## La2Pt4AuSn3 in P-4m2
r2SCAN meta-GGA results
calculated energy band gap: 0.00 eV

## half-Heusler titanium nickel tin
Boltzmann equation in the hybrid HSE06 results
off-diagonal share of the lattice thermal conductivity at room temperature in an HSE06 BTE calculation: 0.00 %
ratio of largest to smallest principal lattice thermal conductivity at room temperature from the phonon Boltzmann equation at the HSE06 level: 1.00
lowest principal lattice thermal conductivity κ_lat at room temperature with the HSE06 hybrid functional: 17.9 W/mK
mean frequency-normalised phonon linewidth at room temperature from HSE06 Boltzmann transport: 0.60 %
average lattice thermal conductivity at room temperature from the Boltzmann transport equation (HSE06): 17.89 W/mK
expt.: thermal conductivity = 9 W/(m K) (half-Heusler, 298 K, total, approximate)

## YScRu in I4mm
r2SCAN meta-GGA results
principal component of the electric field gradient at the yttrium site: -2.77 ×10²¹ V/m²
EFG asymmetry parameter η at the Y site: 0.00
principal component of the electric field gradient at the scandium site: 1.25 ×10²¹ V/m²
EFG asymmetry parameter η at the Sc site: 0.00
magnitude of C_Q(Sc): 6.64 MHz
Sc NQR frequency ν_NQR (highest line): 1.42 MHz

## InGaS2Se in Cmc21, [010] axis strained uniaxially by -1.5%
SevenNet-0+D3(BJ) (machine-learned potential) results
remark: without LO-TO splitting
top zone-centre optical mode: 344 cm-1

## CsRbIrF6 in P312
r2SCAN meta-GGA results
energy offset ΔE to the next same-spin valence band: 0.00 eV
energy separation between the spin-up and spin-down valence-band maxima: 0.29 eV

## TaNb5Ru6(001) in Immm, 12.6-Å-thick slab
DFT (PBEsol) results
γ_surf: 2.79 J/m^2

## Cd2MnTe3 in P3m1
r2SCAN+rVV10 results
magnetization M: 0.00 μ_B/atom

## CsLiCeS3 in P21/m
r2SCAN+rVV10 results
magnitude of C_Q(Li): 0.049 MHz
Li NQR frequency ν_NQR (highest line): 0.028 MHz
principal component of the electric field gradient at the cerium site: 10.2 ×10²¹ V/m²
EFG asymmetry parameter η at the Ce site: 0.12

## Y3O4Cl in Cmcm, for T = 300 K
r2SCAN meta-GGA results
κ_ph: 4.4 W/mK
isotopically pure lattice thermal conductivity: 4.5 W/mK
phonon thermal conductivity for a grain size of 100 nm: 3.6 W/mK
lattice thermal diffusivity: 2.2 mm²/s
volumetric specific heat at constant volume: 2.01 MJ/(m³ K)
anharmonic phonon linewidth as a percentage of phonon frequency (weighted by heat capacity): 2.7

## CsUH2Br8 in P-1
r2SCAN+rVV10 shifted to the HSE06 gap results
n_∞: 1.88
high-frequency relative permittivity: 3.53
optical constant n at 589 nm: 1.95
long-wavelength birefringence: 0.079
optical birefringence at 589 nm: 0.085
Abbe number V_d: 15

## Mg2NiZn2 in C2/c
r2SCAN meta-GGA results
44 component of the elastic stiffness tensor in Voigt notation: 21.1 GPa
55 component of the elastic stiffness tensor in Voigt notation: 41.9 GPa
66 component of the elastic stiffness tensor in Voigt notation: 44.2 GPa
15 component of the elastic stiffness tensor in Voigt notation: -10.6 GPa
25 component of the elastic stiffness tensor in Voigt notation: 2.3 GPa
35 component of the elastic stiffness tensor in Voigt notation: -17.7 GPa

## KSnAs in P63mc, electrons
HSE06 + spin-orbit coupling results
S at carrier concentration 1e+18 cm⁻³ and T = 300 K: -220 μV K⁻¹
S at carrier concentration 1e+19 cm⁻³ and T = 300 K: -89 μV K⁻¹
S at carrier concentration 1e+20 cm⁻³ and T = 300 K: -102 μV K⁻¹
S at carrier concentration 1e+21 cm⁻³ and T = 300 K: -38 μV K⁻¹

## Sr2LaCu in P4mm
DFT (PBEsol) results
bulk modulus B_0: 22 GPa

## CBTS in P3121, copper vacancy (V_Cu), growth conditions giving the lowest defect formation energy
r2SCAN with HSE06 band edges results
defect formation energy of the 0 charge state for E_F at the valence band edge: 0.99 eV
defect formation energy of the -1 charge state for E_F at the valence band edge: 1.06 eV

## SbAsSe3 in Pnma, fluorine atom occupying a selenium lattice site (F_Se), 4c site (0.17, 0.25, 0.97)
r2SCAN+rVV10 with HSE06 band edges results
charge-state transition level (+/−) referenced to the VBM: 0.79 eV
charge-state transition level (+/−) under the CBM: 0.14 eV

## NaLiNb2O4 in P-3m1, for T = 600 K
r2SCAN meta-GGA results
median speed of the phonons responsible for heat conduction along the easiest heat-flow direction: 3.4 km/s
median lifetime of heat-carrying phonons along the direction of highest thermal conductivity: 2.0 ps

## Co2PdPt6 in C2/m
r2SCAN meta-GGA results
n(Co 3d) per atom summed over filled states: 7.6
cobalt 3d band centre (filled states only, Fermi level at zero): -2.69 eV
n(Pd 4d) per atom summed over filled states: 9.3
palladium 4d band centre (filled states only, Fermi level at zero): -3.10 eV
n(Pt 5d) per atom summed over filled states: 9.0
platinum 5d band centre (filled states only, Fermi level at zero): -3.49 eV

## AgSbTe in P21/c
r2SCAN+rVV10 results
formation energy from the elements: -0.04 eV atom⁻¹

## amorphous titanium lead niobium oxide (Pb/(Ti+Pb+Nb) = 0.19, Nb/(Ti+Pb+Nb) = 0.16)
r2SCAN+rVV10 results
remark: a learned potential made the glass
harmonic lattice specific heat C_V at 100 K: 0.195 J g⁻¹ K⁻¹
harmonic lattice specific heat C_V at 150 K: 0.293 J g⁻¹ K⁻¹
harmonic lattice specific heat C_V at 200 K: 0.370 J g⁻¹ K⁻¹
harmonic lattice specific heat C_V at 250 K: 0.428 J g⁻¹ K⁻¹
harmonic lattice specific heat C_V at room temperature: 0.470 J g⁻¹ K⁻¹
harmonic lattice specific heat C_V at 400 K: 0.525 J g⁻¹ K⁻¹

## beta-gallium selenide, [1-100] axis strained uniaxially by +1.5%
DFT-LDA results
calculated energy band gap: 0.67 eV
expt.: unstrained GaSe (P63/mmc): band gap = 1.98 eV (295 K, optical absorption)

## Ti5WO13 in P-1
HSE06 hybrid DFT results
calculated energy band gap: 3.63 eV

## zirconium molybdate in Pmn21, -0.8% (001) biaxial strain
B1WC results
calculated energy band gap: 4.55 eV

## indium oxide in C2/m, (001) biaxial strain, ε_∥ = +3%, ε_⊥ = 0
HSE06 hybrid DFT results
calculated energy band gap: 1.86 eV
expt.: unstrained In2O3 (bixbyite, Ia-3): optical gap = 3.71 eV

## MgSi2B12 in Pnma, phosphorus atom occupying a silicon lattice site (P_Si), 4c site (0.42, 0.25, 0.1)
DD-RSH-CAM results
charge-state transition level (+/0) referenced to the VBM: 2.65 eV
charge-state transition level (+/0) under the CBM: 0.09 eV

## Cu2HgSnTe4 in I-42m, Mg substituting for Hg, 1 in 4
r2SCAN+rVV10 results
energy of substitution: -1.54 eV

## NaTlNpF6 in P-31c
r2SCAN+U results
principal component of the electric field gradient at the fluorine site: 2.93 ×10²¹ V/m²
EFG asymmetry parameter η at the F site: 0.43

## TiFeIrZn in F-43m, noncollinear tetrahedral spin configuration
DFT-LDA results
magnetization M: 0.00 μ_B/atom

## Na6NiCl8 in Fm-3m
HSE06 hybrid DFT results
largest absolute integrated magnetization in any Ni atomic sphere: 1.71 μB

## PdSnS3 in C2/m, conduction-band electrons
HSE06 + spin-orbit coupling results
(S²σ/τ)_max at room temperature: 6.8 ×10¹⁰ W/(m K² s)
(S²σ/τ)_max at T = 600 K: 20 ×10¹⁰ W/(m K² s)
(S²σ/τ)_max at T = 900 K: 37 ×10¹⁰ W/(m K² s)

## BaMg7Al5 in Cm, neutral Al vacancy (next to 3 Al and 7 Mg), 26-atom cell, from the pure elements
DFT (PBEsol) results
ΔE_f: 0.78 eV

## strontium lutetium oxide in Cmcm, for T = 300 K
r2SCAN meta-GGA results
frequency below which phonons contribute 50% of κ_L: 73 cm-1
frequency below which phonons contribute 90% of κ_L: 164 cm-1

## PbTi2O6 in C2/m, for T = 300 K
r2SCAN meta-GGA results
third- to second-order force ratio F_3/F_2 in percent at classical thermal displacements: 15
four-phonon scattering as a percentage of all scattering of heat-carrying phonons: 6
percentage of κ_lat carried by phonon coherences: 9